Table 1. Electron affinity of some elements
Element	EA (eV)
carbon (C)	1.26
bromine (Br)	3.36